- FeHO2 (Pnma, at 65 K, by neutron diffraction, on a powder): direction of the moments (measured) along the 3.0 Å axis